DFT results

| Formula | Space group | System | Method | Remark | Result | expt. |
|---|---|---|---|---|---|---|
| hexagonal BaCu2In3 | P6/mmm | - | DFT (PBEsol) | - | average volume per atom 22.4 A^3/atom | - |
| YBi2O4Cl | P4/mmm | - | GW (G₀W₀@PBE) | - | calculated Eg 2.12 eV | band gap = 2.5 eV (powder, diffuse reflectance) |
| Zr3Al | Pm-3m | at 6 GPa | DFT (PBEsol) | - | average volume per atom 19.3 A^3/atom | Zr3Al (Pm-3m) at ambient pressure: volume = 21.18 Å³/atom (diffraction) |
| hexagonal Zr3Mo2Si3B | P6_3/mcm | - | DFT (r2SCAN) | - | total magnetic moment per atom 0.00 μB/atom | - |
| CuAlTe2 | I-42d | (110) surface, 8.5 Å film | hybrid DFT (HSE06) | - | calculated Eg^dir 2.001 eV | bulk CuAlTe2 (I-42d): band gap = 2.06 eV (approximate) |
| orthorhombic Cs3BP2 | Immm | - | DFT (PBE) | - | average volume per atom 39.1 A^3/atom | Cs3BP2 (C2/c): volume = 36.78 Å³/atom (diffraction) |
| tetragonal B2AsSb | P-4m2 | - | PET-OMAD-S+D3(BJ) (machine-learned potential) | - | mean κ_lat (T = 300 K) 188.7 W/mK; lattice thermal conductivity κ⊥ (normal to c) at 300 K 211.2 W/mK; κL,c(300 K) 143.5 W/mK; average κL at 300 K (isotopically pure) 213.6 W/mK | - |
| tetragonal ordered Ge0.25Si0.75 | P-4m2 | - | DFT (r2SCAN) | - | average volume per atom 20.8 A^3/atom | - |
| α-quartz GeO2 | P3_121 | - | DFT (r2SCAN) | - | clamped-ion dielectric permittivity ε(∞) 2.95; wavenumber of the lowest optical phonon at the Γ point 121 cm-1; ω_max(Γ) with LO–TO splitting 965 cm-1 | GeO2 (P42/mnm): electronic permittivity = 4.4 (along c) |
| beryllium-doped GaAs with a dopant concentration of 10^19.2 cm⁻³, grown at 950 °C and anion share 0.8 | - | - | Our DFT code (r²SCAN) | - | log₁₀(p/cm⁻³) 19.20; compensating charge density (log10 of the value in cm⁻³) 15.95; log10 dopant solubility [cm^-3] 20.55; dopant supersaturation -0.731 eV | - |
| rhombohedral Lu2Mg3Pd5 | R-3m | - | DFT (r2SCAN) | - | ΔHf -0.80 eV per atom | - |
| cubic Mg6FeO8 | Fm-3m | - | r²SCAN+U | - | calculated Eg 2.12 eV | - |
| triclinic NaHg2F7 | P1 | - | DFT (r2SCAN) | - | ρ 6.61 g cm⁻³; energy relative to competing phases 15 meV/atom; atomization energy per atom 2.43 eV per atom; total density of states (TDOS) at EF 0.33 per eV per atom | - |
| rock-salt RbH | Fm-3m | - | DFT-LDA | - | compression modulus 15 GPa | bulk modulus = 10 GPa (powder, high-pressure X-ray diffraction) |
| hexagonal Co3TaMo4N8 | P6_3/mmc | - | DFT (r2SCAN) | - | ρ 9.09 g cm⁻³; atomization energy per atom 5.68 eV per atom | - |
| rhombohedral MnSi(BO3)2 | R-3 | - | r²SCAN+U | - | calculated Eg^dir 5.25 eV | - |
| dilute solid solution of tin in copper held at 190 °C and +0.7 GPa | - | - | VASP (PBE) | positive pressure is hydrostatic tension | binding energy of the solute–vacancy pair 0.385 eV; barrier for the solute jump into a neighboring vacancy 0.372 eV; impurity diffusion activation energy 1.47 eV; log10 of the solute diffusion coefficient in cm²/s -18.05 | - |
| TlV2F7 | P-1 | - | r²SCAN+rVV10 | - | ΔHf -3.04 eV per atom | - |
| tetragonal Ti2Os | I4/mmm | - | r²SCAN+rVV10 | - | calculated Eg 0.00 eV | - |
| rhombohedral Rb2CuRhBr6 | R-3 | - | r²SCAN+rVV10 | - | average volume per atom 26.9 A^3/atom | - |
| monoclinic Ag5Fe3Al2S10 | Pm | - | DFT (r2SCAN) | - | maximum local magnetic moment 3.45 Bohr magnetons; saturation magnetization 0.00 T; energy of the lowest non-ferromagnetic order relative to the ferromagnetic state -380 meV per magnetic atom | - |
| PtCd | P4/mmm | - | DFT-LDA | - | ΔHf -0.35 eV per atom | - |
| RbClF2 | P4/mmm | - | r²SCAN+rVV10 | - | ρ 3.10 g cm⁻³; energy relative to competing phases 10 meV/atom; atomization energy per atom 2.82 eV per atom | - |
| SbOBr | Pnma | - | r²SCAN+rVV10 | - | ρ 5.12 g cm⁻³; energy relative to competing phases 1 meV/atom; atomization energy per atom 3.50 eV per atom | - |